Calculated properties

[r²SCAN] Cu2V4O11 (P-1): formation energy from the elements = -2.07 eV per atom
[r2SCAN+U] NiFe3O6 (Cm): net magnetization = 0.20 μ_B/atom
[r2SCAN+rVV10] NaAlSi (#129), pressure: 2 GPa: mean atomic volume = 19.5 Å3/atom; vs experiment: NaAlSi (P4/nmm) at ambient pressure: volume = 21.03 Å³/atom (diffraction)
[r²SCAN] CaCoV3O10 (P-1): largest on-site spin moment = 2.900 μB
[a calculation of effective masses (r2SCAN on HSE06+D3's structure, without spin-orbit coupling)] In3AsSe2S (#8): smallest principal effective mass of holes = 0.19 m_0, mh* along the heaviest direction = 2.58 m_0, separation ΔE between the top valence band and the next lower band at the hole band edge = 0.63 eV, smallest splitting between the lowest and next conduction bands near the conduction band minimum = 1.24 eV, minimum splitting between the top two valence bands near the VBM = 0.26 eV
[GGA-PBEsol] PdSiGe (I-4m2): softest optical mode frequency at q = 0 (negative if unstable) = 126.4 cm⁻¹
[GGA-PBE] GdMg6 (#166): maximum on-site magnetic moment = 7.15 μB, magnetization = 0.00 T, absolute spin polarisation at the Fermi level = 0.0 %, energy advantage of parallel spin alignment over the best alternative arrangement = -15 meV per magnetic atom
[PET-OMat-S (machine-learned potential)] TiRhCoAl (#99): GH = 68.00 GPa, modulus of elasticity (Hill average) = 180.2 GPa, elastic stiffness constant C11 = 239.2 GPa, elastic stiffness constant C12 = 134.7 GPa, elastic stiffness constant C13 = 144.7 GPa, elastic stiffness constant C33 = 216.3 GPa